First-principles data

[HSE06] tetragonal Cl5Cs2NbS in I4mm: theoretical VBM–CBM gap = 3.00 eV
[r2SCAN] kesterite-type Cu2GeS4Zn, -3% strain along the [110] axis, no transverse cell relaxation: theoretical VBM–CBM gap = 1.16 eV [expt.: unstrained Cu2GeS4Zn (I-4): band gap 2.25 eV (single crystal, spectroscopic ellipsometry at room temperature)]
[HSE06] tetragonal N3V4 in I4/mmm: theoretical VBM–CBM gap = 0.00 eV
[HSE06] triclinic NaEu(C2O4)(SO3)·3H2O in P-1: theoretical VBM–CBM gap = 2.20 eV
[r²SCAN+rVV10] HfPdNiAl in P63mc, (10-10) surface, 10.8 Å film: theoretical VBM–CBM gap = 0.00 eV
[HISS] TlSe-type In0.5Ga0.5Se in I4/mcm, uniaxial strain ∥ [110]: +0.8%: theoretical VBM–CBM gap = 0.36 eV
[HSE06] monoclinic Ba3Sb4Sn2 in C2/m: theoretical VBM–CBM gap = 0.00 eV
[mBEEF] Cs2PbCl6 in P-3m1: theoretical VBM–CBM gap = 1.79 eV